Computed values

Q: What does r²SCAN+rVV10 give for Ba$_{2}$Bi$_{2}$O$_{2}$Se$_{3}$ (C2/m, no. 12)?
A: The heat capacity C$_{v}$ at 50 K is 98.1 J/(mol K), the heat capacity C$_{v}$ at 100 K is 156.6 J/(mol K), the heat capacity C$_{v}$ at 200 K is 196.2 J/(mol K), the heat capacity C$_{v}$ at 298 K is 209.7 J/(mol K), the heat capacity C$_{v}$ at 600 K is 220.5 J/(mol K) and the heat capacity C$_{v}$ at 1000 K is 223.2 J/(mol K).

Q: What does r2SCAN give for BaFeOsP$_{2}$ (I$\bar{4}$m2, no. 119)?
A: The hull distance is 22 meV per atom, the atomisation energy per atom is 5.11 eV atom⁻¹, the DOS(E$_{F}$) is 0.36 per eV per atom, the bare Sommerfeld coefficient is 4.25 mJ/(mol K²), the theoretical density is 7.65 g/cc and the ΔH$_{f}$ (incl. SOC) is -0.779 eV atom⁻¹.

Q: What does r²SCAN+rVV10 give for Tl$_{4}$VSe$_{4}$ (I$\bar{4}$2m, no. 121)?
A: The hull distance is 105 meV per atom, the atomisation energy per atom is 3.29 eV atom⁻¹, the DOS(E$_{F}$) is 0.25 per eV per atom, the bare Sommerfeld coefficient is 5.31 mJ/(mol K²), the theoretical density is 6.44 g/cc and the ΔH$_{f}$ (incl. SOC) is -0.442 eV atom⁻¹.

Q: What does r2SCAN give for TiSnBi (Fddd, no. 70)?
A: The hull distance is 81 meV per atom, the atomisation energy per atom is 3.57 eV atom⁻¹, the DOS(E$_{F}$) is 0.55 per eV per atom, the bare Sommerfeld coefficient is 3.87 mJ/(mol K²), the theoretical density is 8.96 g/cc and the ΔH$_{f}$ (incl. SOC) is -0.140 eV atom⁻¹.

Q: What does r2SCAN give for ScMg$_{2}$Au (F$\bar{4}$3m, no. 216)?
A: The hull distance is 52 meV per atom, the atomisation energy per atom is 3.17 eV atom⁻¹, the DOS(E$_{F}$) is 0.42 per eV per atom, the bare Sommerfeld coefficient is 4.00 mJ/(mol K²), the theoretical density is 6.30 g/cc and the ΔH$_{f}$ (incl. SOC) is -0.471 eV atom⁻¹.

Task: estimate the r2SCAN result for Sr$_{2}$Pt$_{6}$GeAs (C2/m, no. 12).
Answer: hull distance 86 meV per atom, atomisation energy per atom 5.17 eV atom⁻¹, DOS(E$_{F}$) 0.33 per eV per atom, bare Sommerfeld coefficient 7.7 mJ/(mol K²), theoretical density 11.83 g/cc and ΔH$_{f}$ (incl. SOC) -0.685 eV atom⁻¹

Task: estimate the r2SCAN result for K2GeF6 (P63mc).
Answer: lattice vibrational entropy at 50 K 30.6 J/(mol K), lattice vibrational entropy at 100 K 86.4 J/(mol K), lattice vibrational entropy at 200 K 179.1 J/(mol K), lattice vibrational entropy at 298 K 249.3 J/(mol K), lattice vibrational entropy at 600 K 391.5 J/(mol K) and lattice vibrational entropy at 1000 K 502.2 J/(mol K)

Task: estimate the r2SCAN result for Pd$_{5}$GaBi (P4/mmm, no. 123).
Answer: hull distance 33 meV per atom, atomisation energy per atom 4.04 eV atom⁻¹, DOS(E$_{F}$) 0.19 per eV per atom, bare Sommerfeld coefficient 3.15 mJ/(mol K²), theoretical density 11.22 g/cc and ΔH$_{f}$ (incl. SOC) -0.356 eV atom⁻¹

Q: What does r2SCAN give for Zr5Si3N (P63/mcm)?
A: The hull distance is 0.0 meV per atom, the atomisation energy per atom is 6.42 eV atom⁻¹, the DOS(E$_{F}$) is 0.36 per eV per atom, the bare Sommerfeld coefficient is 7.56 mJ/(mol K²) and the theoretical density is 6.04 g/cc.

Task: estimate the r2SCAN result for Mg$_{5}$ZnIn (P4/mmm, no. 123).
Answer: hull distance 67 meV per atom, atomisation energy per atom 1.81 eV atom⁻¹, DOS(E$_{F}$) 0.37 per eV per atom, bare Sommerfeld coefficient 6.09 mJ/(mol K²) and theoretical density 3.23 g/cc

Q: What does r²SCAN+U give for CaCrTi(PO$_{4}$)$_{3}$ (R3c, no. 161)?
A: The heat capacity C$_{v}$ at 50 K is 40 J/(mol K), the heat capacity C$_{v}$ at 100 K is 113 J/(mol K), the heat capacity C$_{v}$ at 200 K is 225 J/(mol K), the heat capacity C$_{v}$ at 298 K is 292 J/(mol K), the heat capacity C$_{v}$ at 600 K is 387 J/(mol K) and the heat capacity C$_{v}$ at 1000 K is 423 J/(mol K).

Task: estimate the PET-MAD, harmonic, on a structure that the potential relaxed and DFT didn't result for Y$_{2}$BiO$_{5}$ (P$\bar{1}$, no. 2).
Answer: upper-to-lower edge frequency ratio of the lowest phonon band gap (machine-learning potential, 1 if no gap) 1.01, zero-point vibrational energy (ZPVE) from a machine-learning interatomic potential 56.8 meV per atom and vibrational entropy at 298 K by a learned potential 177.6 J/(mol K)

Task: estimate the r2SCAN result for TiCu$_{2}$Zn (F$\bar{4}$3m, no. 216).
Answer: hull distance 60 meV per atom, atomisation energy per atom 3.62 eV atom⁻¹, DOS(E$_{F}$) 0.44 per eV per atom, bare Sommerfeld coefficient 4.16 mJ/(mol K²) and theoretical density 7.64 g/cc

Task: estimate the r2SCAN result for YPtIn (P-62m).
Answer: hull distance 0.0 meV per atom, atomisation energy per atom 5.19 eV atom⁻¹, DOS(E$_{F}$) 0.81 per eV per atom, bare Sommerfeld coefficient 5.76 mJ/(mol K²), theoretical density 10.18 g/cc and ΔH$_{f}$ (incl. SOC) -1.115 eV atom⁻¹
Measurements on it find a Sommerfeld coefficient of 6.69 mJ/(mol K²) (roughly, on a single crystal).

Q: What does PBEsol+DMFT give for CaPtFeGe$_{2}$ (I$\bar{4}$m2, no. 119) (at the lattice parameters of CaCuFeGe$_{2}$)?
A: The γ$_{el}$ is 8.150 mJ/(mol K²).

Q: What does PBEsol+DMFT give for TiGeSi (C2/c)?
A: The γ$_{el}$ is 2.937 mJ/(mol K²).

Q: What does r²SCAN, harmonic give for Hf$_{2}$ZrGe$_{2}$ (P4/mbm, no. 127)?
A: The S$_{vib}$(298 K, r2SCAN) is 170.5 J/(mol K), the ω$_{max}$(Γ) (r2SCAN, no LO-TO splitting) is 239 1/cm, the phonon ω$_{min}$ (r2SCAN, negative if imaginary, else 0) is 0 1/cm, the lowest optical phonon frequency ω$_{opt}$(Γ) in r2SCAN (< 0 if imaginary) is 97 1/cm, the mean vibrational frequency from the r²SCAN functional is 158 1/cm and the zero-point energy (ZPE) calculated with r2SCAN is 29.3 meV per atom.

Q: What does r²SCAN+rVV10 give for amorphous Si56Ba34B10 oxynitride with 25% N (remark: a learned potential made the glass)?
A: The vibrational entropy at 300 K is 2.25 k_B per atom and the ZPE is 90.0 meV per atom.

Q: What does r²SCAN+rVV10 give for thallous thiocarbonate (Tl2CS3) (C2/c, no. 15)?
A: The lattice vibrational entropy at 50 K is 61.2 J/(mol K), the lattice vibrational entropy at 100 K is 117.0 J/(mol K), the lattice vibrational entropy at 200 K is 189.6 J/(mol K), the lattice vibrational entropy at 298 K is 237.6 J/(mol K), the lattice vibrational entropy at 600 K is 331.8 J/(mol K) and the lattice vibrational entropy at 1000 K is 405.6 J/(mol K).

Task: estimate the r2SCAN result for FeZnSb$_{2}$ (P$\bar{3}$m1, no. 164).
Answer: hull distance 150 meV per atom, atomisation energy per atom 2.73 eV atom⁻¹, DOS(E$_{F}$) 0.56 per eV per atom, bare Sommerfeld coefficient 5.24 mJ/(mol K²), theoretical density 7.33 g/cc and ΔH$_{f}$ (incl. SOC) 0.079 eV atom⁻¹

Q: What does PBEsol+DMFT give for Co$_{3}$NiGeSi$_{3}$ (R3, no. 146)?
A: The γ$_{el}$ is 9.104 mJ/(mol K²).

Task: estimate the r2SCAN result for Ca$_{3}$AuAl$_{3}$Si$_{2}$ (P$\bar{6}$2m, no. 189).
Answer: hull distance 0.0 meV per atom, atomisation energy per atom 3.91 eV atom⁻¹, DOS(E$_{F}$) 0.13 per eV per atom, bare Sommerfeld coefficient 2.70 mJ/(mol K²), theoretical density 4.13 g/cc and ΔH$_{f}$ (incl. SOC) -0.614 eV atom⁻¹

Q: What does r2SCAN give for Pt$_{3}$Ge (Imma, no. 74)?
A: The hull distance is 9 meV per atom, the atomisation energy per atom is 5.54 eV atom⁻¹, the DOS(E$_{F}$) is 0.19 per eV per atom, the bare Sommerfeld coefficient is 1.76 mJ/(mol K²), the theoretical density is 17.79 g/cc and the ΔH$_{f}$ (incl. SOC) is -0.276 eV atom⁻¹.

Task: estimate the r2SCAN result for Mg$_{3}$Cu$_{4}$P$_{4}$ (Immm, no. 71).
Answer: hull distance 91 meV per atom, atomisation energy per atom 3.47 eV atom⁻¹, DOS(E$_{F}$) 0.21 per eV per atom, bare Sommerfeld coefficient 5.4 mJ/(mol K²) and theoretical density 4.68 g/cc